Calculated properties

[hybrid DFT (HSE06)] monoclinic K₂YAcSe₄ in #10: calculated band gap = 2.94 eV
[r2SCAN+SOC] monoclinic Sn₂Te₅ in #12 (remark: The undoped crystal's own electrons and holes change the coefficient by 10 μV/K or more up to 10¹⁸ per cm³ at 300 K, up to 10¹⁹ at 600 K and up to 10¹⁹ at 900 K, and the second set's often at heavier doping and lower temperature too. Those values hang on the gap, and on giving electrons and holes the same relaxation time. r2SCAN usually makes a gap too narrow. HSE06 gives these bands a gap of 0.32 eV): undoped carriers of each sign (300 K) = 2.1e+17 per cm³, undoped carriers of each sign (600 K) = 2.3e+18 per cm³, undoped carriers of each sign (900 K) = 9.6e+18 per cm³
[HSEsol] monoclinic La₃Au₂Sn₄ in #12: density of states within about 0.2 eV of the Fermi level = 0.413 states/eV per atom
[DFT (r2SCAN)] orthorhombic NaCu₂O₂ in #62: rms displacement at 298 K (O, a) = 0.085 Å, rms displacement at 298 K (O, b) = 0.081 Å, rms displacement at 298 K (O, c) = 0.100 Å
[DFT (r2SCAN)] orthorhombic Ca₂Ni₃Sn₂ in #51: permittivity at 633 nm (ε1) = -3.2, permittivity at 633 nm (ε2) = 14
[DFT (r2SCAN)] Zr5Ge2 in C2/c: resistivity times mean free path along worst axis = 33.1 ×10⁻¹⁶ Ω m²
[hybrid DFT (HSE06)] rhombohedral hafnium(IV) selenide in #166: calculated band gap = 1.03 eV [experiment: HfSe2 (1T octahedral layered, P-3m1): band gap 1.13 eV]
[BEEF-vdW] cubic Y₆In₂O in #225: density of states within about 0.4 eV of the Fermi level = 0.912 states/eV per atom
[hybrid DFT (HSE06)] CoFeTa4O12 in Cmmm: calculated band gap with spin-orbit coupling = 2.57 eV
[DFT (r2SCAN)] orthorhombic Pd₆Cu₂Ag in #69: states at the Fermi level per eV per atom of its element (Pd 4d) = 0.98, states at the Fermi level per eV per atom of its element (Cu 3d) = 0.29, states at the Fermi level per eV per atom of its element (Ag 4d) = 0.19
[DFT (r2SCAN)] tetragonal Zr₂SiGeO₈ in #119: volume = 11.4 Å³/atom
[DFT (r2SCAN)] monoclinic AuZn₅ in #11, (010) surface plane, 12.0-Å-thick slab: mean distance to the nearest neighbour = 2.590 Å, distance between the film's outermost nuclei = 10.58 Å, shortest distance between two atoms = 2.541 Å
[DD-RSH-CAM] cubic SnTe₃O₈ in #206, V_O, direct coordinates 0.17 0.17 0.17, Wyckoff symbol 16c (remark: further charges may be stable): transition level above valence band (+2/0) = 3.41 eV, transition level below conduction band (+2/0) = 2.40 eV
[r2SCAN with HSE06 band edges] trigonal Mg₂ZnO₃ in #164, Er_Zn, growth conditions giving the lowest defect formation energy: formation energy with Fermi level at valence band top (charge +1) = -2.22 eV, formation energy with Fermi level at valence band top (charge 0) = 2.72 eV
[r2SCAN+rVV10] P63/mmc Ti2InN(0001) on P-3m1 Li2CeN2(0001): shortest distance across = 3.02 Å, interface dipole = 2.08 eV
[DFT (r2SCAN)] orthorhombic Y₃TaN₄ in #65: unscreened plasma energy of free electrons = 5.18 eV, least unscreened plasma energy over polarisations = 4.87 eV, lowest plasmon = 2.31 eV, width of clear window above plasmon = 0.00 eV, plasmonic quality −ε1/ε2 at 633 nm = 1.8, sunlight absorbed by an opaque piece = 39 %